LDA+SOC predicts that CaSc$_2$Zn$_6$ [P6/mmm] has a density of states N(E) averaged over approximately E$_F$ ± 0.2 eV of 0.631 states/eV per atom.
optB86b-vdW predicts that VPt$_5$ [P4/mmm] has a density of states N(E) averaged over approximately E$_F$ ± 0.2 eV of 1.167 states/eV per atom.
mBEEF predicts that SbBS [R$\bar{3}$m] (at the lattice parameters of SbBSe) has a density of states N(E) averaged over approximately E$_F$ ± 0.2 eV of 0.130 states/eV per atom.
SG4 gives a (110)-oriented slab of Sr$_4$Mg$_3$ (thickness ~9 Å, Zn replacing the outermost Mg atoms) (remark: doubtful) a density of states N(E) averaged over approximately E$_F$ ± 0.2 eV of 0.810 states/eV per atom.
HSE06 predicts that TiAl$_2$ [Cmmm] has a density of states N(E) averaged over approximately E$_F$ ± 0.2 eV of 0.295 states/eV per atom.
optB88-vdW predicts that Hf$_3$C$_2$ [P4/mbm] (at the lattice parameters of Hf$_3$B$_2$) has a density of states N(E) averaged over approximately E$_F$ ± 0.2 eV of 0.742 states/eV per atom.
HSE06 predicts that ZrTe [P-6m2] (+2.4% uniaxial strain along [11-20]) has a density of states N(E) averaged over approximately E$_F$ ± 0.2 eV of 0.094 states/eV per atom.
PBEsol gives NiSnO2 [P63/mmc] (remark: not the ground state) a density of states N(E) averaged over approximately E$_F$ ± 0.2 eV of 0.539 states/eV per atom and a spin polarization around the Fermi energy of 68.77 %.
r²SCAN+rVV10 gives PdSiSO$_2$ [Pmma] (under 4 GPa pressure) a density of states N(E) averaged over approximately E$_F$ ± 0.2 eV of 0.035 states/eV per atom.
PBEsol+SOC predicts that ZrNiGe [P4/nmm] (under 15 GPa pressure) has a density of states N(E) averaged over approximately E$_F$ ± 0.2 eV of 0.497 states/eV per atom.
r2SCAN gives Pt$_2$Si [I4/mmm] a density of states N(E) averaged over approximately E$_F$ ± 0.2 eV of 0.236 states/eV per atom and a mean Fermi velocity ⟨v$_F$⟩ of 11.15 10⁵ m/s.
MS2 predicts that TiCo$_3$Al$_5$ [Imm2] (at the lattice parameters of TiPt$_3$Al$_5$) has a density of states N(E) averaged over approximately E$_F$ ± 0.2 eV of 0.823 states/eV per atom.
rVV10 predicts that epsilon-TaN [P$\bar{6}$2m] has a density of states N(E) averaged over approximately E$_F$ ± 0.2 eV of 0.095 states/eV per atom.
PBEsol predicts that Sr$_2$Ir$_2$GaSi [P4mm] (at the lattice parameters of Sr$_2$Ir$_2$GaGe) has a density of states N(E) averaged over approximately E$_F$ ± 0.2 eV of 0.479 states/eV per atom, a direction-averaged Drude plasma frequency of 3.256 eV, a ħω_p,ab of 3.137 eV, a Drude plasma frequency for light polarized along c of 3.481 eV, a product of resistivity and electron mean free path, averaged over directions of 21.06 10⁻¹⁶ Ω m² and a resistivity–mean free path product in the basal plane of 22.13 10⁻¹⁶ Ω m².
TASK gives Ta3WB3 [R3m] (on the lattice of Ta3WC3) a density of states N(E) averaged over approximately E$_F$ ± 0.2 eV of 0.337 states/eV per atom.
HSE06 predicts that a (11$\bar{2}$0)-oriented surface of Rh$_2$Co$_3$Ni [P3m1] (film 3.9 angstroms in thickness) has a density of states N(E) averaged over approximately E$_F$ ± 0.2 eV of 0.248 states/eV per atom, a spin polarization around the Fermi energy of 3.16 % and a maximum spin magnetic moment on a single atom of 2.303 μB.
r2SCAN predicts that Ni3Fe [I4/mmm] (on the lattice of Ni3Al) (remark: doubtful: the average over energy may be far from the value at the Fermi level itself, and can even change the other way) has a density of states N(E) averaged over approximately E$_F$ ± 0.2 eV of 0.884 states/eV per atom.
r2SCAN predicts that a (10$\bar{1}$0)-oriented surface of BaSr$_2$Ag$_6$ [P6/mmm] (film 21.4 angstroms in thickness) has a density of states N(E) averaged over approximately E$_F$ ± 0.2 eV of 0.361 states/eV per atom.
r2SCAN predicts that HfCrN [P4/nmm] (+2% [001] uniaxial strain) has a density of states N(E) averaged over approximately E$_F$ ± 0.2 eV of 0.454 states/eV per atom, a strain energy of 4.869 meV per atom and an axial stress under uniaxial loading (tensile positive) of 7.001 GPa.
PBEsol predicts that NaCl-type ErP (+3.6% equibiaxial strain in (110), other strain components zero) (remark: not the ground state) has a density of states N(E) averaged over approximately E$_F$ ± 0.2 eV of 3.017 states/eV per atom, a mean Fermi velocity ⟨v$_F$⟩ of 0.803 10⁵ m/s, a spin polarization around the Fermi energy of -89.91 %, a maximum spin magnetic moment on a single atom of 2.667 μB, a strain energy of -4.934 meV per atom and a mean in-plane stress (negative in compression) of 5.623 GPa. In experiments on unstrained ErP (Fm-3m), the ordered moment is 5.7 μB (powder, for Er, neutron diffraction).
rev-vdW-DF2 predicts that La3CSb [P63/mmc] has a density of states N(E) averaged over approximately E$_F$ ± 0.2 eV of 1.028 states/eV per atom.
WC gives FePt$_2$Ag [P4/mmm] a density of states N(E) averaged over approximately E$_F$ ± 0.2 eV of 0.661 states/eV per atom, a mean Fermi velocity ⟨v$_F$⟩ of 5.118 10⁵ m/s, a spin polarization around the Fermi energy of -31.11 % and a maximum spin magnetic moment on a single atom of 2.930 μB.
r2SCAN gives Hf3C2N [P-3m1] a density of states N(E) averaged over approximately E$_F$ ± 0.2 eV of 0.148 states/eV per atom, a Voigt–Reuss–Hill shear modulus of 201.9 GPa, a polycrystalline Young's modulus (Hill) of 479.6 GPa, an elastic stiffness constant C$_{11}$ of 528.2 GPa, an elastic stiffness constant C$_{12}$ of 121.6 GPa and an elastic stiffness constant C$_{13}$ of 121.9 GPa.
rev-vdW-DF2 gives GaSi$_2$Ge [R3m] a density of states N(E) averaged over approximately E$_F$ ± 0.2 eV of 0.395 states/eV per atom and a mean Fermi velocity ⟨v$_F$⟩ of 9.935 10⁵ m/s.